First-principles data

La2CoAlO6 [No. 148]
functional: r²SCAN+U
ion-clamped dielectric constant: 5.20
ε_ionic: 18.8
refractive index (RI): 2.28
birefringence magnitude: 0.022
normal-incidence reflectivity from ε_∞: 0.152
electronic polarisability: 15.2 Å³ per formula unit

AgBiMo4O14 [No. 79]
functional: HSE06
ion-clamped dielectric constant: 3.70
refractive index (RI): 1.92
birefringence magnitude: 0.097
normal-incidence reflectivity from ε_∞: 0.100
electronic polarisability: 37.3 Å³ per formula unit

GdY3O6 [No. 5]
functional: HSE06
ion-clamped dielectric constant: 3.56
refractive index (RI): 1.89
birefringence magnitude: 0.000
normal-incidence reflectivity from ε_∞: 0.094
electronic polarisability: 16.6 Å³ per formula unit

CdP2 [I4122]
functional: r²SCAN
ion-clamped dielectric constant: 9.92
ε_ionic: 3.54
refractive index (RI): 3.15
birefringence magnitude: 0.318
normal-incidence reflectivity from ε_∞: 0.268
electronic polarisability: 12.0 Å³ per formula unit
measured: CdP2 (P43212): refractive index = 3.281 (single crystal, at 632.8 nm, along c, 293 K); CdP2 (tetragonal): electronic permittivity = 8.1 (single crystal, in the basal plane, 300 K, infrared reflectivity oscillator fit)